Computed values

DFT-r2SCAN predicts that rhombohedral SrAl₂Sb₂O₇ [R32, no. 155] (calculated at 300 K) has a median free path (heat carriers) of 29 nm, a median speed (heat carriers) of 2.5 km/s and a median lifetime (heat carriers) of 11 ps.

HSE06 + SOC predicts that p-type conduction in orthorhombic Ta₂O₅ [Pmmn, no. 59] has a highest power factor over relaxation time (300 K) of 11 ×10¹⁰ W/(m K² s), a highest power factor over relaxation time (600 K) of 30 ×10¹⁰ W/(m K² s) and a highest power factor over relaxation time (900 K) of 45 ×10¹⁰ W/(m K² s).

DFT-r2SCAN gives tetragonal TiCo₄Al₃ [I4/mmm, no. 139] a largest spin moment within a sphere of 0.85 μB.

DFT-r2SCAN predicts that MgCu2-type ScNi₂ has a formation energy of -0.49 eV per atom. Experimentally, it has a formation enthalpy of -129 kJ/mol (by direct synthesis calorimetry).

DFT-r2SCAN predicts that RuNiCoGa [F-43m] has a formation energy of -0.06 eV per atom.

DFT-r2SCAN gives tetragonal LaIr₂Zn₂B [P4/mmm, no. 123] a permittivity at 633 nm (ε1) of 4.9 and a permittivity at 633 nm (ε2) of 15.

DFT-PBEsol predicts that tetragonal Cr₂NiIr₅ [I4/mmm, no. 139] has a bulk modulus of 324 GPa.

r2SCAN + SOC predicts that holes in Sr2CaBN3 [P4/mmm] has a Seebeck coefficient at 300 K (doping 1e+18 per cm³) of 601 μV/K, a Seebeck coefficient at 300 K (doping 1e+19 per cm³) of 404 μV/K, a Seebeck coefficient at 300 K (doping 1e+20 per cm³) of 209 μV/K and a Seebeck coefficient at 300 K (doping 1e+21 per cm³) of 44 μV/K.